Compound  Space group  Case  Method  Remark  Result  lab value
tetragonal Pu2SbTe  P4/mmm  -  r2SCAN+rVV10  -  CIE 1976 lightness 65; CIE 1976 a* coordinate -1; yellowness (b*) 6; metric chroma C*ab 6  -
cubic calcium scandium oxide (CaSc2O4)  Fd-3m  point defect Li_Ca  r2SCAN with HSE06 band edges  -  E_ZPL (electron capture, initial charge 0) 4.52 eV; Franck-Condon shift dFC for capture of an electron by a center of charge 0 1.27 eV; average vibrational quantum for electron capture by a centre of charge 0 57 meV; Huang–Rhys factor S (lower bound, electron capture, q = 0) 22.2; classical electron capture barrier for charge state 0 2.08 eV; peak emission energy Eem for electron capture at charge 0 (if radiative) 3.25 eV  -
tetragonal Tl2NbSCl5  I4mm  -  r2SCAN+rVV10  -  number of 6s electrons per thallium atom in filled states 2.0; centroid of the occupied Tl 6s PDOS (E_VBM = 0) -3.15 eV; number of 6p electrons per thallium atom in filled states 0.7; number of 4d electrons per niobium atom in filled states 3.6; number of 3p electrons per sulfur atom in filled states 4.3; centroid of the occupied S 3p PDOS (E_VBM = 0) -1.26 eV  -
rhombohedral monostrontium ruthenate (SrRuO3)  R-3c  -  r²SCAN  -  theoretical energy gap 0.00 eV  SrRuO3 (Pnma): band gap = 0 eV (a metal, no gap)
cubic IrPdCuGa intermetallic  F-43m  -  rev-vdW-DF2  -  lowest zone-center optical phonon frequency (negative if imaginary) 138.8 cm⁻¹  -
orthorhombic hafnium carbide (Hf2C3)  Cmcm  -  PBEsol  -  reflectance at 589 nm 52.84 %; real part of the complex refractive index at 589 nm 2.873; k at 589 nm 3.061; real part of the complex refractive index at 193 nm 1.993; k at 193 nm 1.978  -
ZnCo2SbO6  P1  at 600 K  r2SCAN+U  -  lattice thermal conductivity κL 3.1 W/(m K); lattice thermal conductivity κ_pure of isotopically pure material 3.1 W/(m K); lattice thermal conductivity κL for 100 nm grains 2.5 W/(m K); lattice heat diffusivity 0.85 mm²/s; volumetric heat capacity at constant volume 3.62 MJ/(m³ K); Cv-weighted anharmonic phonon linewidth as % of frequency 4.5  -
cubic Cu3NbSe4 (110)/orthorhombic AlGaN2 (100) [wurtzite (11-20)] heterojunction  -  -  r2SCAN+rVV10 with HSE06 band edges  -  valence-band edge of Cu3NbSe4 above that of AlGaN2 1.31 eV; conduction-band edge of Cu3NbSe4 above that of AlGaN2 -0.93 eV  -
rhombohedral barium cerium thorium arsenide (Ba4CeTh3As8)  R-3m  -  r2SCAN+rVV10  -  average QTAIM atomic volume of Ba 28.4 Å³; average QTAIM atomic volume of Ce 21.3 Å³; average QTAIM atomic volume of Th 23.8 Å³; average QTAIM atomic volume of As 37.0 Å³  -
1T-CrTe2  P-3m1  -  RPBE  in its own antiferromagnetic order  net spin moment 0.00 μB/atom  saturation moment per atom = 0.5667 μB
Co2ZnGa5  P42/m  -  r²SCAN  -  volume 15.2 A^3/atom  -
cubic Pt (111)/orthorhombic Cu2HgSiS4 (010) stack  -  -  r2SCAN+rVV10  this method failed a lab check: work of separation  ideal work of separation (W_sep) 1.48 J/m²  -
tetragonal Th2GeN2  I4/mmm  compare: mixture  PBEsol against the same mixture relaxed again  -  formation energy with respect to competing phases (PBEsol) 95 meV/atom  -
BaAgNiF6  C2  -  r2SCAN+U  -  volume 16.6 A^3/atom  -
tetragonal Y2Zn4Ga3Al intermetallic  P-4m2  -  r²SCAN  -  ε1 at 633 nm 2.6; dielectric loss factor ε″ at 633 nm wavelength 24  -
orthorhombic rubidium potassium palladium bromide (RbKPdBr4)  Pmmm  at 1.5 GPa  r2SCANh  -  theoretical direct band gap 2.262 eV  -
BeCu2SnSeS3  P1  at 10 GPa  r²SCAN  -  theoretical direct band gap 1.070 eV  -
monoclinic CuCPS  Cm  -  PBEsol  -  volume 18.0 A^3/atom  -
Mn2FeNi3  P4/mmm  -  PBEsol  without LO-TO splitting  maximum zone-center phonon frequency (no LO-TO splitting) 291 cm⁻¹  -
monoclinic CaMgCuGa intermetallic  C2/m  -  r²SCAN  -  width of the hyperbolic frequency range 0.00 eV; average imaginary part of the interband relative permittivity (800–2500 nm) 37  -
cubic CsSrCl3  Pm-3m  -  r2SCAN+rVV10  -  E_form -2.68 eV per atom  -
orthorhombic Ba2Pd4Sn3 intermetallic  Cmce  -  r²SCAN  -  average QTAIM atomic volume of Ba 24.8 Å³; average QTAIM atomic volume of Pd 22.3 Å³; average QTAIM atomic volume of Sn 23.7 Å³  -
orthorhombic SnGe3O8  Immm  point defect Al_Sn  r2SCAN with HSE06 band edges  further charges may be stable  E_ZPL (electron capture, initial charge 0) 2.30 eV; Franck-Condon shift dFC for capture of an electron by a center of charge 0 1.13 eV; average vibrational quantum for electron capture by a centre of charge 0 65 meV; Huang–Rhys factor S (lower bound, electron capture, q = 0) 17.4; classical electron capture barrier for charge state 0 0.30 eV; peak emission energy Eem for electron capture at charge 0 (if radiative) 1.17 eV  -
tetragonal zinc cobalt iron oxide (Zn3CoFe8O16)  P-4m2  -  HSE06  -  electronic part of the relative permittivity (εel) 4.83; index of refraction 2.20; birefringence magnitude 0.011; reflectance R (hν < Eg) 0.140; electronic polarizability αe 40.4 Å³ per formula unit  -